DFT results

Q: What does r²SCAN+U give for Fe2Ta2O7 (C2/m)?
A: The calculated direct band gap is 2.47 eV and the calculated band gap with SOC is 2.43 eV.

Q: What does DFT (r2SCAN) give for chalcopyrite MgSiP2 (I-42d, tetragonal)?
A: The αV/3 at 1000 K is 5.2 10⁻⁶/K and the αV/3 at 1300 K is 5.3 10⁻⁶/K.

Q: What does r²SCAN+rVV10 and HSE06 give for EuIBr (Pnma)?
A: The highest longitudinal-optic (LO) polar mode frequency is 153 1/cm.

Q: What does DFT (r2SCAN) give for Y4Rh2CuGa (P4/mmm, tetragonal)?
A: The 4d-projected local density of states at the Fermi level per eV per yttrium atom is 0.57, the 4d-projected local density of states at the Fermi level per eV per rhodium atom is 0.45, the 3d-projected local density of states at the Fermi level per eV per copper atom is 0.10, the 4s-projected local density of states at the Fermi level per eV per gallium atom is 0.045 and the 4p-projected local density of states at the Fermi level per eV per gallium atom is 0.58.

Q: What does r²SCAN, harmonic give for Hf4NbGe4 (Pnma, orthorhombic)?
A: The maximum phonon wavenumber at the r2SCAN level is 285 1/cm, the r2SCAN frequency of the softest cell-doubling mode (imaginary shown as negative) is 30 1/cm, the upper edge divided by lower edge of the lowest-frequency gap in the r2SCAN phonon spectrum (set to 1 without a gap) is 1.04, the r2SCAN rms vibrational amplitude of Ge per Cartesian direction at 0 K is 0.037 angstrom, the Ge phonon band center from r2SCAN is 195 1/cm and the Ge-sublattice mean force constant at the r2SCAN level is 176 N/m.

Task: estimate the DFT (r2SCAN) result for Y3Si2 (Cmmm) (remark: the magnetic order is undecided).
Answer: magnetic moment 0.2 Bohr magnetons per atom

Q: What does DFT (r2SCAN) give for half-Heusler ThNiSn?
A: The lattice vibrational free energy at 50 K is 22 meV/atom, the lattice vibrational free energy at 100 K is 17 meV/atom, the lattice vibrational free energy at 200 K is -8 meV/atom, the lattice vibrational free energy at 298 K is -44 meV/atom, the lattice vibrational free energy at 600 K is -199 meV/atom and the lattice vibrational free energy at 1000 K is -464 meV/atom.

Task: estimate the DFT (r2SCAN) result for reidite (ZrSiO4) (at 5 GPa).
Answer: lattice parameter a 4.714 angstrom, c lattice constant 10.44 angstrom, theoretical density 5.249 g cm⁻³, mean nearest-neighbor separation 1.725 angstrom, shortest Zr–X distance (X in the first shell) 2.139 angstrom and distance from Zr to its farthest first-shell neighbor 2.250 angstrom
Measurements on ZrSiO4 (I41/a) at ambient pressure find a = 4.776, c = 10.62 Å (diffraction). Measurements on ZrSiO4 (reidite, scheelite type, I41/a) at ambient pressure find a density of 5.16 g/cm³.

Task: estimate the DFT (r2SCAN) result for Ti4Sn2CO (P-3m1, trigonal).
Answer: modulus of rigidity (G) 74.5 GPa, elastic modulus (E) 190 GPa, lateral contraction ratio ν 0.27, theoretical density 6.42 g cm⁻³, bulk modulus B 140 GPa and universal elastic anisotropy (AU) 0.23

Q: What does r²SCAN+D3(BJ)-ATM give for SrZnOTe (P63mc)?
A: The lowest Γ-point phonon frequency excluding acoustic modes (imaginary reported as negative) is 44.85 1/cm, the average ε∞ is 5.472, the long-wavelength index of refraction (isotropic average) is 2.339 and the optical anisotropy Δn (ne − no) is -0.305.

Q: What does DFT (r2SCAN) give for a WMo2Tc(331) slab (Fm-3m, cubic)?
A: The E_vac − EF is 4.4 eV.

Q: What does HSE06+SOC give for electrons in Ru4Al3B2 (P4/mmm)?
A: The Seebeck coefficient (1e+18 cm⁻³ doping, 600 K) is 0 μV K⁻¹, the Seebeck coefficient (1e+19 cm⁻³ doping, 600 K) is 0 μV K⁻¹, the Seebeck coefficient (1e+20 cm⁻³ doping, 600 K) is 0 μV K⁻¹ and the Seebeck coefficient (1e+21 cm⁻³ doping, 600 K) is 0 μV K⁻¹.

Q: What does DFT (r2SCAN) give for Y3Co (Cmcm, orthorhombic) (at 6 GPa)?
A: The calculated bandgap is 0.0 eV.
In experiments on Y3Co (Pnma) at ambient pressure, the band gap is 0 eV (a metal, no gap).

Task: estimate the r²SCAN with HSE06 band edges result for a Sm substitutional on Ag in Ag10Si4O13 (No. 2) (Wyck. 2i, x/a = 0.21, y/b = 0.17, z/c = 0.56) (remark: further charges may be stable; 4f levels left out).
Answer: charge-state transition level (+/2+) referenced to the VBM 1.42 eV, charge-state transition level (+/2+) under the CBM 0.21 eV, charge-state transition level (0/+) referenced to the VBM 1.58 eV and donor ionization energy (0/+) 0.05 eV

Q: What does DFT (r2SCAN) give for MnFeZn2 (I4/mmm, tetragonal)?
A: The volume is 13 Å³/atom.

Task: estimate the DFT (r2SCAN) result for MgH2Se2O8 (P2_1/c, monoclinic) (at 300 K).
Answer: frequency at 90% cumulative lattice thermal conductivity 193 1/cm

Task: estimate the r²SCAN+U result for Ba2SrCo2O6 (R-3m, rhombohedral).
Answer: effective hole mass parallel to the ab plane 1.6 m_0

Task: estimate the r²SCAN+rVV10 result for TeSe2 (C2) (-0.75% biaxial strain in the (010) plane).
Answer: strain energy 0.638 meV/atom and average in-plane stress (σxx + σyy)/2 (tensile > 0) -0.442 GPa

Task: estimate the DFT (r2SCAN) result for Ba3InRu2O9 (P-3m1, trigonal).
Answer: Bader partial charge averaged over Ba sites 1.59 e, Bader partial charge averaged over In sites 2.02 e, Bader partial charge averaged over Ru sites 1.96 e and Bader partial charge averaged over O sites -1.19 e

Task: estimate the r²SCAN, from the Fermi surface result for ScC (Pnma, orthorhombic).
Answer: average plasma frequency 1.86 eV

Q: What does r²SCAN+rVV10 give for monoclinic Pt6Si5 (001)/cubic NaCl (110)?
A: The minimum distance across the interface d_min is 2.56 angstrom and the interfacial dipole shift is 1.19 eV.

Task: estimate the DFT (r2SCAN) result for NiBi2 (C2/m).
Answer: electric field gradient Vzz at Ni -1.30 ×10²¹ V/m², nickel electric field gradient (EFG) asymmetry parameter 0.62, size of the Ni NMR quadrupolar coupling CQ 5.08 MHz and frequency of the uppermost Ni NQR line 2.70 MHz

Task: estimate the hybrid DFT (HSE06) result for ScRu2Sb (Fm-3m, cubic).
Answer: calculated bandgap 0.2 eV

Q: What does r²SCAN with HSE06 band edges give for ReO3/4H-SiC (000-1) (remark: this method failed its lab check)?
A: The barrier height ΦBn is 0.30 eV and the barrier height ΦBp is 2.84 eV.

Q: What does DFT (r2SCAN) give for Sc2PSe (R-3m, rhombohedral)?
A: The reflectance at 450 nm is 32 %, the reflectance at 550 nm is 28 %, the reflectance at 633 nm is 25 % and the reflectance at 650 nm is 25 %.

Task: estimate the r²SCAN with HSE06 band edges result for Yb on the Ca site (Yb(Ca)) in CaZn2As2 (P-3m1, trigonal) (in the growth that favours it most).
Answer: defect formation energy at the valence band maximum (q = +1) -0.76 eV and defect formation energy at the valence band maximum (q = 0) 0.05 eV

Q: What does HSE06+SOC give for electron transport in BiMg2ScO6 (R3, rhombohedral)?
A: The Seebeck coefficient (1e+18 cm⁻³ doping, 600 K) is -518 μV K⁻¹, the Seebeck coefficient (1e+19 cm⁻³ doping, 600 K) is -322 μV K⁻¹, the Seebeck coefficient (1e+20 cm⁻³ doping, 600 K) is -146 μV K⁻¹ and the Seebeck coefficient (1e+21 cm⁻³ doping, 600 K) is -57 μV K⁻¹.

Task: estimate the DFT (r2SCAN) result for Y6Mg23 (Fm-3m, cubic).
Answer: imaginary part of the dielectric constant due to interband transitions at 3 eV 8.2 and imaginary part of the dielectric constant due to interband transitions at 5 eV 2.6

Q: What does DFT (r2SCAN) give for Ca3AlGa2Si2NbO14 (C2, monoclinic) (+0.5% uniaxial strain along [100])?
A: The distance from Ga to its farthest first-shell neighbor is 1.860 angstrom and the average transverse strain is -0.144 %.

Q: What does r²SCAN+rVV10 give for RbCdGeAs2 (P-1, triclinic)?
A: The conduction-band effective mass is 0.46 m_0.

Q: What does WC give for BeHgCdSe3 (Imm2)?
A: The calculated bandgap is 0.3 eV.

Q: What does vdW-DF3-opt2 give for SnMo2O8 (C2)?
A: The volume is 13 Å³/atom.